Computed values

* SrNiP (strontium nickel phosphide) [No. 187]: PBEsol with the coupling to phonons Sommerfeld coefficient 4.96 mJ/(mol K²)
* Co₂V₂O₇ (cobalt vanadium oxide) [No. 12]: r2SCAN+U calculated E_g 1.83 eV
* S [No. 154], (0001) biaxial strain, ε = +0.75%: r2SCAN+D3(BJ) m_h* (harmonic average over directions) 1.492 m₀, strain energy 0.069 meV/atom, mean biaxial stress (tension positive) 0.181 GPa
* NaRuO₂ (sodium ruthenium oxide) [No. 12], double counting: following, kelvin: 600: PBEsol+DMFT at 600 K, paramagnetic PM-state E_gap (DMFT) 0.0 eV, DMFT mass enhancement 2.4, DMFT Sommerfeld coefficient C_el/T per formula unit 50.0 mJ/(mol K²), largest long-lived local moment of the paramagnet along a single axis from dynamical mean-field theory 0.7 Bohr magnetons, largest instantaneous local magnetic moment along one axis from DMFT 1.38 Bohr magnetons
* ZrNI [R-3m]: r2SCAN+D4 cell volume per atom 21.3 Å³ per atom
* bcc Mo, (001) biaxial strain, ε = +1.6%: PET-OMat-S (machine-learned potential) cell volume per atom 16.1 Å³ per atom [experiment: unstrained Mo (Im-3m): volume = 15.59 Å³/atom (diffraction)]
* hexagonal diamond Si, shear strain of +0.75% between the [11̄00] and [112̄0] directions: HSE06@PBE calculated smallest valence-to-conduction band gap at the same k-point 1.655 eV [experiment: unstrained Si (Fd-3m): smallest direct gap = 3.4 eV (300 K)]
* AlSbTe [Pnma]: HSE calculated smallest valence-to-conduction band separation at the same k-point 1.60 eV
* rock-salt TaC [Fm-3m]: GGA-PBEsol density ρ 14.65 g/cm3, average nearest-neighbor distance ⟨d_NN⟩ 2.220 Å, cell length a 4.440 Å, average distance from Ta to its 6 nearest neighbors 2.220 Å [experiment: density = 14.5 g/cm³ (fcc), a = 4.456 Å]
* ThI₃Cl [No. 14]: r2SCAN+rVV10 ΔH_f -1.70 eV/atom
* BN [No. 187]: r²SCAN cell volume per atom 20.8 Å³ per atom [experiment: BN (F-43m): volume = 5.91 Å³/atom (diffraction)]
* NaCN [No. 44]: r2SCAN+rVV10 cell volume per atom 15.5 Å³ per atom